Simulation summary

At the DFT-r2SCAN level, Nb3CS3 (P21/m) shows a K_0 of 105 GPa.
At the DFT-r2SCAN level, ScMgAl (P63/mmc) shows a K_0 of 67 GPa.
According to DFT-PBEsol, MoRhCu4 (F-43m, cubic) has a K_0 of 221 GPa.
According to r2SCAN+rVV10, Ca6AlSb2 (P-62m) has a K_0 of 37 GPa.
At the DFT-r2SCAN level, CsBe2(HPO4)(PO4) (P-1, triclinic) shows a K_0 of 56 GPa.
According to DFT-PBEsol, Sc6CuP2 (P-62m, hexagonal) has a K_0 of 90 GPa.
At the DFT-r2SCAN level, ThFe4Al8 (I4/mmm, tetragonal) shows a K_0 of 118 GPa.
At the DFT-r2SCAN level, CaAg2Te2 (P-3m1) shows a K_0 of 47 GPa.
According to vdW-DF-cx, Fe3Al (Fm-3m) has a K_0 of 191 GPa. When Fe3Al (Fm-3m) is measured, the bulk modulus is 144 GPa (single crystal, single-crystal elastic constants).
At the DFT-r2SCAN level, MgZrZnIn (Pmmm, orthorhombic) shows a K_0 of 84 GPa.
At the DFT-PBEsol level, ZrPtGa5 (P4/mmm) shows a K_0 of 115 GPa.
At the DFT-r2SCAN level, ordered Ti2Ga0.5Al0.5C (P-6m2, hexagonal) shows a K_0 of 149 GPa.
At the DFT-PBEsol level, BaTa4S6 (P4/mmm) shows a K_0 of 115 GPa.
According to SevenNet-l3i5 (machine-learned potential), YLi5F8 (I-4m2) has a K_0 of 67 GPa.
At the r2SCAN+rVV10 level, Ag2CdSiTe4 (I-4) shows a K_0 of 47 GPa.
At the vdW-DF3-opt2 level, BeAlSiO4(OH) (P21/c, monoclinic) shows a K_0 of 148 GPa. Experiment gives BeAlSiO4(OH) (P21/c) a bulk modulus of 159 GPa (euclase, single crystal, isothermal, pressure derivative assumed 4, static compression).
According to DFT-PBEsol, CdZn3Se4 (I-42m) has a K_0 of 62 GPa.
According to r2SCAN+rVV10, PdPtP4 (P21/c, monoclinic) has a K_0 of 176 GPa.
According to DFT-r2SCAN, HfPt6Sb (P4/mmm) has a K_0 of 220 GPa.
According to r2SCAN+U, Mg2MnF6 (P42/mnm, tetragonal) has a K_0 of 102 GPa.
According to DFT-r2SCAN, SrAuZnGa2 (I-4m2, tetragonal) has a K_0 of 68 GPa.
At the DFT-r2SCAN level, CaPt5 (P6/mmm) shows a K_0 of 186 GPa.
At the r2SCAN+rVV10 level, RhSbTe4 (P2/m) shows a K_0 of 51 GPa.
According to DFT-r2SCAN, BeAu2SiTe4 (I-4) has a K_0 of 58 GPa.